{"compound": "ZrTi₇V₁₆O₃₂", "space_group": "I4̄2m, no. 121", "method": "r2SCAN+U", "cell volume per atom [Å³ per atom]": 11.2}
{"compound": "C₁₂H₄Cl₄O₂", "space_group": "P1̄, no. 2", "method": "r2SCAN+rVV10", "cell volume per atom [Å³ per atom]": 13.1}
{"compound": "YGe", "space_group": "Pnma, no. 62", "method": "r2SCAN", "cell volume per atom [Å³ per atom]": 22.7}
{"compound": "MgTaOs₂", "space_group": "Fm3̄m, no. 225", "method": "r2SCAN", "cell volume per atom [Å³ per atom]": 15.3}
{"compound": "Pt₂Pd₃Zn₂", "space_group": "C2/m, no. 12", "method": "MACE-MPA-0 (machine-learned potential)", "cell volume per atom [Å³ per atom]": 15.0}
{"compound": "MnCu₅Ge₂", "space_group": "P4/mmm, no. 123", "method": "r2SCAN", "cell volume per atom [Å³ per atom]": 12.8}
{"compound": "C₁₂H₈N₂O₄", "space_group": "P1̄, no. 2", "system": "at p = 1 GPa", "method": "HSE06+D3", "cell volume per atom [Å³ per atom]": 9.0, "measured": "C12H8N2O4 (P-1) at ambient pressure: volume = 9.78 Å³/atom (298 K, diffraction)"}
{"compound": "Sn₂ZnSSe₂", "space_group": "P3m1, no. 156", "method": "r2SCAN", "cell volume per atom [Å³ per atom]": 31.7}